Computed values

- Na2AuBi (space group Cmcm, #63): HSE06 calculated band gap 0.65 eV
- Lu2CoGaO6 (space group P21/c, #14): r²SCAN+U calculated band gap 2.70 eV
- AlB3N4 (space group P-43m, #215), +3.38% [110]/[001] shear strain: PBEsol calculated band gap 3.28 eV
- Li4SrP2 (space group R-3m, #166): HSE06 calculated band gap 1.64 eV
- ScMnRh2 (space group Fm-3m, #225): r²SCAN+rVV10 calculated band gap 0.00 eV
- β-Sn (space group I41/amd), at 4 GPa: PBEsol calculated band gap 0.00 eV; vs expt.: Sn (I41/amd) at ambient pressure: band gap 0 eV (a metal, no gap)
- AlGa2N3 (space group Imm2, #44), (100) face, 6.3 Å thick layer: HSE06@PBE calculated band gap 3.12 eV; vs expt.: AlGa2N3 (alloy, P63mc): band gap 4.09 eV (film, photoluminescence peak)
- cristobalite-type BAsO4: HSE06@PBE calculated band gap 6.50 eV
- LiAlV4O6 (space group C2/m, #12): r²SCAN+U calculated band gap 2.23 eV
- L12 Pt3Sn, external pressure of 6 GPa: SCAN calculated band gap 0.00 eV
- NaTlO (space group P21/m, #11): G0W0 with spin-orbit coupling calculated band gap 2.15 eV
- NaSbTe2 (space group R-3m, #166): PBEsol calculated band gap 0.67 eV; vs expt.: NaSbTe2 (alloy, Fm-3m): band gap 0.47 eV
- Fe2CoGa (space group F-43m, #216): r2SCAN calculated band gap 0.00 eV
- ScGaN2 (space group P3m1, #156), in the ScInN2 lattice: PBE0 calculated band gap 3.14 eV
- ThSeS (space group Pnma): DD-r²SCANH with spin-orbit coupling calculated band gap 1.22 eV
- CdI2-type MgI2 (space group P-3m1, #164): rev-vdW-DF2 calculated band gap 3.39 eV
- CaBe2P2 (space group P-3m1, #164): DD-r²SCANH calculated band gap 1.55 eV
- chalcopyrite CuInTe2: PBEsol (remark: doubtful: the gap is so narrow that the bands may be crossed or inverted) calculated band gap 0.05 eV; vs expt.: band gap 0.96 eV (chalcopyrite, 300 K)
- Tl2BiF5 (space group C2, #5): r2SCAN calculated band gap 4.04 eV
- LiAuF2 (space group R-3m, #166): r2SCAN calculated band gap 1.25 eV
- Li7Sb2 (space group P-3m1, #164): PBE calculated band gap 0.00 eV
- TlPbBr3 (space group Cmcm, #63): HSE06 calculated band gap 3.12 eV
- MgHgS2 (space group P-4m2, #115), -2% axial strain in the [001] direction: PBE0 calculated band gap 2.87 eV
- Cs3Na2TaO5 (space group C2/c, #15): an optimally tuned hybrid with spin-orbit coupling calculated band gap 5.20 eV